Simulation summary

tetragonal In2Zn2ScLu3 (I4mm) by r²SCAN+D3(BJ)-ATM → V/N 22 Å³/atom
4H-Ge by LAK → V/N 24 Å³/atom [expt.: Ge (Fd-3m): volume 22.63 Å³/atom (298 K, diffraction)]
monoclinic ReMo2S4Se2 (Cm), +1.5% isotropic strain within the (001) plane by r²SCAN+D3(BJ) → V/N 19 Å³/atom
cubic EuLiFr2Br6 (Fm-3m) by r²SCAN+rVV10 → V/N 34 Å³/atom
YPt2Ga (P63/mmc) by r2SCAN → V/N 19 Å³/atom
triclinic Ni7Ag24SrF48 (P-1) by r²SCAN+U → V/N 14 Å³/atom
tetragonal PtCu2Si (P4/nmm) by r2SCAN → V/N 13 Å³/atom
hexagonal CuSc3C2 (P6_3/mmc) by r2SCAN → V/N 15 Å³/atom
orthorhombic PdRb2S2 (Immm) by AM05 → V/N 26 Å³/atom
monoclinic TbPm2K3S6 (C2/m) by r²SCAN+rVV10 → V/N 27 Å³/atom
HoTe2O5Cl (P-1) by r²SCAN+rVV10 → V/N 16 Å³/atom [expt.: volume 16.47 Å³/atom (diffraction)]
Cs2KIrO6 (Fm-3m) by r2SCAN → V/N 18 Å³/atom
orthorhombic GaIn3N2As2 (Amm2) by PET-OMAD-S (machine-learned potential) → V/N 20 Å³/atom
hexagonal Mg6CaSr2 (P6/mmm) by r2SCAN → V/N 31 Å³/atom
orthorhombic GaCu2Sc6 (Immm) by r2SCAN → V/N 20 Å³/atom
hexagonal Bi2NiHf6 (P-62m) by HSE06 → V/N 21 Å³/atom
monoclinic Hf5BiN4 (C2/m) by PET-OMat-S (machine-learned potential) → V/N 16 Å³/atom
B0.969Al0.031As (F-43m), random-alloy phase by r2SCAN → V/N 14 Å³/atom
monoclinic TlAuI4 (C2/m) by LDA → V/N 36 Å³/atom
rhombohedral Gd4Ba3O9 (R32) by r2SCAN → V/N 18 Å³/atom
Rb2Ge3P3 (C2/m) by r²SCAN+rVV10 → V/N 27 Å³/atom
monoclinic C8H6Cd2I4N4 (P2_1/c) by r²SCAN+rVV10 → V/N 16 Å³/atom [expt.: volume 16.58 Å³/atom (223 K, diffraction)]
cubic CoMnCrGe (F-43m) by r2SCAN → V/N 12 Å³/atom
Ag3TiF7 (Cm) by PBEsol → V/N 14 Å³/atom